Computed values

- Ba2SrAl (P4/mmm): r2SCAN meta-GGA C11 29.9 GPa, C12 8.0 GPa, C13 9.7 GPa, C33 16.9 GPa, C44 10.9 GPa, C66 12.7 GPa
- HgCd2S3 (Cc), self-trapped hole: r²SCAN+rVV10 (remark: no self-trapped carrier was found) polaron binding energy 0.00 eV
- CdIrF6 (R-3, #148): r2SCAN meta-GGA bulk modulus B0 29 GPa
- zinc-blende SiGe (F-43m), Sn on Ge's site, an ordered alloy: HSE06 hybrid DFT (remark: Sn_Ge(0) can rearrange into a lower defect) net spin moment at charge 0 0 μB
- ordered GaAs0.875P0.125 (F-43m, #216): r²SCAN with spin–orbit coupling intrinsic charge-carrier density (ni, 600 K) 4.6e+14 cm⁻³, intrinsic charge-carrier density (ni, 900 K) 3.1e+16 cm⁻³
- Hf2GaSi (P21/m, #11): r2SCAN meta-GGA mean atomic volume 18 Å3/atom
- ordered Mg0.5Zn0.5HfPt2 (R-3m, #166), uniaxial strain ∥ [0001]: +1.2%: r²SCAN+SOC computed VBM–CBM gap 0.0 eV
- Ag4SnSb (P4/mmm, #123), ε_biax = +1.5% in the (110) plane, all other strains zero: r²SCAN+SOC density of states within about 0.2 eV of the Fermi energy 0.343 states/eV per atom, ΔE vs. the undeformed cell 4.994 meV/atom, average of the two in-plane principal stresses (tension taken as positive) 2.478 GPa
- La2Ni3/diamond(001) interface: r2SCAN meta-GGA interface energy per unit area 3.06 J/m2
- ordered AgIn0.5Ga0.5Se2 (I-4, #82), antisite In on the Ga sublattice (In_{Ga}), growth conditions giving the lowest defect formation energy: r²SCAN+rVV10 with HSE06 band edges midgap formation energy 0.06 eV
- Ag3Rh(PO4)2 (C2/m, #12), electron transport: HSE06 with spin–orbit coupling S (900 K, doping 1e+18 cm⁻³) -646 μV/K, S (900 K, doping 1e+19 cm⁻³) -450 μV/K, S (900 K, doping 1e+20 cm⁻³) -270 μV/K, S (900 K, doping 1e+21 cm⁻³) -138 μV/K
- scandium(III) selenide (P21/m, #11): r²SCAN+rVV10 effective mass of electrons 0.92 mₑ
- ordered MgS0.25Te0.75 (P3m1, #156): PBEsol+U directionally averaged hole effective mass (harmonic mean) 0.508 mₑ
- La2Ce3PuN6 (C2/m): r2SCAN meta-GGA total magnetic moment per atom 0.0 μB/atom
- SrHfSi3O9 (P-6c2, #188): r2SCAN meta-GGA (remark: signs depend on the cell's orientation) second-harmonic generation coefficient d22 0.30 pm/V
- CdS0.375Te0.625/CdSe0.0625Te0.9375 on CdSe0.625Te0.375(001): HSE06 with spin–orbit coupling ΔEc (CdSe0.0625Te0.9375 relative to CdS0.375Te0.625) 0.259 eV, ΔEv (CdS0.375Te0.625 relative to CdSe0.0625Te0.9375) -0.316 eV, computed band gap Eg of CdS0.375Te0.625 1.215 eV, computed band gap Eg of CdSe0.0625Te0.9375 1.158 eV
- C6H15Cl3CuN2O (Pna21, #33), under an applied pressure of 1.5 GPa: r²SCAN+D3(BJ) computed VBM–CBM gap 1.5 eV
- Sr2BiSe4 (Pbam, #55): r²SCAN+rVV10 absolute value of eQV_zz/h at the bismuth nucleus 219 MHz, maximum bismuth nuclear quadrupole resonance (NQR) frequency 36.5 MHz
- Y2WO6 (P212121), Nb on W's site: r²SCAN with HSE06 band edges ε(0/−1) − Ev 1.24 eV, Ec − ε(0/−1) 3.74 eV
- Ca6ZnAl2 (Immm): r2SCAN meta-GGA ρ × λ (worst axis) 56.6 ×10⁻¹⁶ Ω m², spin polarization P of the electric current 1 %
- PbZrO4 (I41/a, #88): r2SCAN meta-GGA Vzz(Pb) 22.9 ×10²¹ V/m², EFG asymmetry parameter η at the Pb site 0.00, Vzz(Zr) 3.25 ×10²¹ V/m², EFG asymmetry parameter η at the Zr site 0.00, absolute value of eQV_zz/h at the zirconium nucleus 13.8 MHz, maximum zirconium nuclear quadrupole resonance (NQR) frequency 4.15 MHz
- Hf5CoZn4 (P4/mmm): r²SCAN with spin–orbit coupling spin-only saturation magnetization μ₀M_s 0.09 T
- CaBeO2 (P3121): r2SCAN meta-GGA total magnetic moment per atom 0.0 μB/atom
- LaCuGeN (P4/nmm): r2SCAN meta-GGA 450 nm reflectance 28 %, 550 nm reflectance 28 %, 633 nm reflectance 42 %, 650 nm reflectance 44 %
- Sr8Bi5Sb (I-4, #82): r²SCAN+rVV10 computed band gap in the presence of spin-orbit coupling 0.00 eV
- Ba2DyBiO6 (Fm-3m, #225), under an applied pressure of 2 GPa: PET-OMat-S (machine-learned potential) mean atomic volume 16 Å3/atom; vs experiment: Ba2DyBiO6 (Fm-3m) at ambient pressure: volume 15.81 Å³/atom (diffraction)
- MgMn3C (P4mm, #99): r2SCAN meta-GGA Vzz(Mg) 0.04 ×10²¹ V/m², EFG asymmetry parameter η at the Mg site 0.00, absolute value of eQV_zz/h at the magnesium nucleus 0.216 MHz, maximum magnesium nuclear quadrupole resonance (NQR) frequency 0.065 MHz, Vzz(C) -0.99 ×10²¹ V/m², EFG asymmetry parameter η at the C site 0.00
- Sc2Mg2PtCuZn2 (P-4m2, #115): r2SCAN meta-GGA shortest Mg–Cu distance 2.79 angstrom, shortest Mg–Zn distance 2.79 angstrom, shortest Sc–Pt distance 2.79 angstrom, shortest Sc–Zn distance 2.79 angstrom
- AuSiP (R3m): r2SCAN meta-GGA (remark: signs depend on the cell's orientation) linear electrooptic coefficient r33 (ionic term) -0.11 pm/V, linear electrooptic coefficient r22 (ionic term) -0.15 pm/V, linear electrooptic coefficient r13 (ionic term) 0.12 pm/V, linear electrooptic coefficient r51 (ionic term) 0.08 pm/V
- Ca3Mn2V3O12 (Ia-3d, #230): r²SCAN+U Vzz(Ca) -1.50 ×10²¹ V/m², EFG asymmetry parameter η at the Ca site 0.16, absolute value of eQV_zz/h at the calcium nucleus 1.48 MHz, maximum calcium nuclear quadrupole resonance (NQR) frequency 0.317 MHz, Vzz(Mn) 0.06 ×10²¹ V/m², EFG asymmetry parameter η at the Mn site 0.00
- K9Sm3Si12O32F2 (P-1, #2): r2SCAN meta-GGA energy separation between the two highest valence bands 0.01 eV
- MgTi2Rh3 (P4/mmm): r2SCAN meta-GGA interband ε2 at 3 eV 21, interband ε2 at 5 eV 11